{"formula": "ordered Sr0.5Ca0.5S", "sg": "P4/mmm", "xc": "PBEsol", "mean phonon thermal conductivity κph at a temperature of 300 K [W/(m K)]": 10.31, "phonon thermal conductivity κph in the plane normal to c at 300 K [W/(m K)]": 10.71, "lattice thermal conductivity κL along c at 300 K [W/(m K)]": 9.530, "average lattice thermal conductivity of the isotopically pure crystal at 300 K [W/(m K)]": 10.50}
{"formula": "Ca2PI", "sg": "R-3m", "case": "-0.8% equibiaxial strain in (11-20)", "xc": "PET-OMat-S+D3(BJ) (machine-learned potential)", "mean phonon thermal conductivity κph at a temperature of 300 K [W/(m K)]": 3.487, "phonon thermal conductivity κph in the plane normal to c at 300 K [W/(m K)]": 3.998, "lattice thermal conductivity κL along c at 300 K [W/(m K)]": 2.466, "average lattice thermal conductivity of the isotopically pure crystal at 300 K [W/(m K)]": 3.504}
{"formula": "2H-LiNbS2", "case": "at 6 GPa", "xc": "PET-OMat-S (machine-learned potential)", "mean phonon thermal conductivity κph at a temperature of 300 K [W/(m K)]": 15.52, "phonon thermal conductivity κph in the plane normal to c at 300 K [W/(m K)]": 19.76, "lattice thermal conductivity κL along c at 300 K [W/(m K)]": 7.045, "average lattice thermal conductivity of the isotopically pure crystal at 300 K [W/(m K)]": 15.84}
{"formula": "B6O", "sg": "R-3m", "case": "-1% equibiaxial strain in (0001)", "xc": "PET-OMAD-S (machine-learned potential)", "mean phonon thermal conductivity κph at a temperature of 300 K [W/(m K)]": 211.5, "phonon thermal conductivity κph in the plane normal to c at 300 K [W/(m K)]": 226.1, "lattice thermal conductivity κL along c at 300 K [W/(m K)]": 182.3, "average lattice thermal conductivity of the isotopically pure crystal at 300 K [W/(m K)]": 246.6}
{"formula": "half-Heusler VCoSn", "xc": "PET-OMat-S (machine-learned potential)", "remark": "doubtful", "mean phonon thermal conductivity κph at a temperature of 300 K [W/(m K)]": 11.55, "average lattice thermal conductivity of the isotopically pure crystal at 300 K [W/(m K)]": 11.75}
{"formula": "rock-salt CaSe", "xc": "PBEsol", "mean phonon thermal conductivity κph at a temperature of 300 K [W/(m K)]": 15.16, "average lattice thermal conductivity of the isotopically pure crystal at 300 K [W/(m K)]": 16.52}
{"formula": "ordered Ga0.5Al0.5Sb", "sg": "P3m1", "xc": "PET-OMAD-S (machine-learned potential)", "mean phonon thermal conductivity κph at a temperature of 300 K [W/(m K)]": 25.67, "phonon thermal conductivity κph in the plane normal to c at 300 K [W/(m K)]": 26.09, "lattice thermal conductivity κL along c at 300 K [W/(m K)]": 24.82, "average lattice thermal conductivity of the isotopically pure crystal at 300 K [W/(m K)]": 26.13}
{"formula": "ScCuS2", "sg": "P3m1", "case": "uniaxial [0001] strain of +0.8%", "xc": "PET-OMat-S+D3(BJ) (machine-learned potential)", "mean phonon thermal conductivity κph at a temperature of 300 K [W/(m K)]": 4.853, "phonon thermal conductivity κph in the plane normal to c at 300 K [W/(m K)]": 5.367, "lattice thermal conductivity κL along c at 300 K [W/(m K)]": 3.825, "average lattice thermal conductivity of the isotopically pure crystal at 300 K [W/(m K)]": 4.877}
{"formula": "3R-CuAlO2", "case": "at 12 GPa", "xc": "PET-OMat-S+D3(BJ) (machine-learned potential)", "mean phonon thermal conductivity κph at a temperature of 300 K [W/(m K)]": 71.86, "phonon thermal conductivity κph in the plane normal to c at 300 K [W/(m K)]": 71.38, "lattice thermal conductivity κL along c at 300 K [W/(m K)]": 72.84, "average lattice thermal conductivity of the isotopically pure crystal at 300 K [W/(m K)]": 72.98, "experimental value": "CuAlO2 (delafossite, R-3m) at ambient pressure: thermal conductivity 3.5 W/(m K) (298 K)"}
{"formula": "GaAlN2", "sg": "R3m", "case": "at 3 GPa", "xc": "PET-MAD-S 1.6 (machine-learned potential)", "mean phonon thermal conductivity κph at a temperature of 300 K [W/(m K)]": 165.3, "phonon thermal conductivity κph in the plane normal to c at 300 K [W/(m K)]": 183.2, "lattice thermal conductivity κL along c at 300 K [W/(m K)]": 129.5, "average lattice thermal conductivity of the isotopically pure crystal at 300 K [W/(m K)]": 180.7}
{"formula": "wurtzite ZnSe", "xc": "PET-MAD-S 1.6 (machine-learned potential)", "mean phonon thermal conductivity κph at a temperature of 300 K [W/(m K)]": 19.04, "phonon thermal conductivity κph in the plane normal to c at 300 K [W/(m K)]": 18.80, "lattice thermal conductivity κL along c at 300 K [W/(m K)]": 19.52, "average lattice thermal conductivity of the isotopically pure crystal at 300 K [W/(m K)]": 20.25, "experimental value": "ZnSe (F-43m): thermal conductivity 17.31 W/(m K) (295 K, photopyroelectric diffusivity and effusivity), thermal conductivity 19 W/(m K) (300 K); ZnSe (sphalerite, F-43m): thermal conductivity 19 W/(m K)"}
{"formula": "B3 ZnO", "xc": "PET-OMAD-S (machine-learned potential)", "mean phonon thermal conductivity κph at a temperature of 300 K [W/(m K)]": 50.82, "average lattice thermal conductivity of the isotopically pure crystal at 300 K [W/(m K)]": 56.35, "experimental value": "ZnO (wurtzite, P63mc): thermal conductivity 60 W/(m K) (300 K)"}
{"formula": "rock-salt SrS", "sg": "Fm-3m", "case": "+4.5% equibiaxial strain in (111)", "xc": "PET-MAD-S 1.6+D3(BJ) (machine-learned potential)", "mean phonon thermal conductivity κph at a temperature of 300 K [W/(m K)]": 7.882, "phonon thermal conductivity κph in the plane normal to c at 300 K [W/(m K)]": 7.915, "lattice thermal conductivity κL along c at 300 K [W/(m K)]": 7.816, "average lattice thermal conductivity of the isotopically pure crystal at 300 K [W/(m K)]": 7.924}
{"formula": "MgBeSe2", "sg": "P3m1", "xc": "PET-MAD-S 1.6 (machine-learned potential)", "mean phonon thermal conductivity κph at a temperature of 300 K [W/(m K)]": 17.08, "phonon thermal conductivity κph in the plane normal to c at 300 K [W/(m K)]": 18.13, "lattice thermal conductivity κL along c at 300 K [W/(m K)]": 14.99, "average lattice thermal conductivity of the isotopically pure crystal at 300 K [W/(m K)]": 18.49}
{"formula": "zinc-blende InP", "xc": "PBEsol", "mean phonon thermal conductivity κph at a temperature of 300 K [W/(m K)]": 62.99, "average lattice thermal conductivity of the isotopically pure crystal at 300 K [W/(m K)]": 63.67, "experimental value": "thermal conductivity 70 W/(m K) (cubic)"}